Simulation summary

Calculations on 3C-SiC (F-43m) (at 3 GPa) with GFN1-xTB (tight binding) yield a calculated smallest direct gap of 3.847 eV. When SiC (3C, F-43m) at ambient pressure is measured, the smallest direct gap is 6.0 eV (298 K). Calculations on ordered Ge0.5Si0.5O2 (#164) with PBE0@PBE yield a calculated smallest direct gap of 6.402 eV. With PBEsol0, we obtain for coloradoite (HgTe) (P = 8 GPa) a calculated smallest direct gap of 0.989 eV. In the lab, HgTe (F-43m) at ambient pressure shows a band gap of 0.0 eV (300 K). Calculations on cubic perovskite TaKO3 (-1% biaxial strain parallel to (001)) with LAK yield a calculated smallest direct gap of 3.510 eV. Measurements on unstrained TaKO3 (Pm-3m) find a smallest direct gap of 4.35 eV (single crystal, spectroscopic ellipsometry). Calculations on YScGa2N4 (P4mm) with GW (G0W0 from PBE) yield a calculated smallest direct gap of 1.353 eV. With GW (G0W0 from PBE), we obtain for cubic TiSrO3 (#221) (-1.2% biaxial strain parallel to (110)) a calculated smallest direct gap of 3.532 eV. When unstrained TiSrO3 (perovskite, Pm-3m) is measured, the smallest direct gap is 3.75 eV (ellipsometry). With B3LYP, we obtain for SnGeSTe (R3m) a calculated smallest direct gap of 0.939 eV. Calculations on B2AsSb (#115) (+2.4% biaxial strain parallel to (001)) with LAK yield a calculated smallest direct gap of 1.085 eV. Calculations on SnSi3 (P3m1) with PBEsol0 yield a calculated smallest direct gap of 1.246 eV. With GLLB-SC, we obtain for LiBC (P63/mmc) (-0.5% uniaxial strain along [1-100]) a calculated smallest direct gap of 2.417 eV. With revTPSS, we obtain for HCoO2 (Cmcm) a calculated smallest direct gap of 0.338 eV. With HSE06@PBE, we obtain for AlBaGeH (#156) (under biaxial strain of +2% in the (0001) plane, other dimensions fixed) a calculated smallest direct gap of 1.562 eV.